First-principles data

r2SCAN gives Mn5Ge3N [P63/mcm] a volume of 13.1 Å³/atom. PBE gives niobium phosphide [I41md] a volume of 16.0 Å³/atom. GFN1-xTB (tight binding) predicts that carbon [R-3m] (-1.5% biaxial strain parallel to (0001)) has a volume of 8.4 Å³/atom. In the lab, unstrained C (Fd-3m) shows a volume of 5.67 Å³/atom (293 K, diffraction). r2SCAN predicts that Zn2GaSbN4 [Pc] has a volume of 12.4 Å³/atom. r2SCAN predicts that YCl3 [P63/m] has a volume of 24.3 Å³/atom. In experiments on YCl3 (C2/m), the volume is 31.05 Å³/atom (diffraction). PBEsol predicts that fluorite cadmium fluoride has a volume of 13.1 Å³/atom. Experiment gives CdF2 (Fm-3m) a volume of 13.03 Å³/atom (diffraction). PBEsol gives NaSnSi [P4/nmm] a volume of 26.1 Å³/atom. vdW-DF-C09 gives SnGeO4 [Cmmm] a volume of 11.1 Å³/atom. PBE gives B33 nitinol a volume of 13.8 Å³/atom. Measurements on TiNi (P21/m) find a volume of 13.73 Å³/atom (diffraction). PBEsol predicts that Sn2GeSi [P-4m2] (+3% uniaxial deformation along [001]) has a volume of 28.0 Å³/atom. HSE06 predicts that CsGeICl2 [Cm] has a volume of 40.5 Å³/atom. r2SCAN predicts that MnFeSb [P63mc] has a volume of 16.5 Å³/atom. r2SCAN gives HfTc2Si [Fm-3m] a volume of 14.9 Å³/atom. r2SCAN+rVV10 predicts that YVI6 [R-3] has a volume of 36.4 Å³/atom. r2SCAN gives Li2SrCdAs2 [Pmc21] a volume of 22.1 Å³/atom. PBE predicts that rock-salt lead selenide [Fm-3m] (under 4 GPa pressure) has a volume of 27.9 Å³/atom. In experiments on PbSe (Fm-3m) at ambient pressure, the volume is 28.71 Å³/atom (diffraction).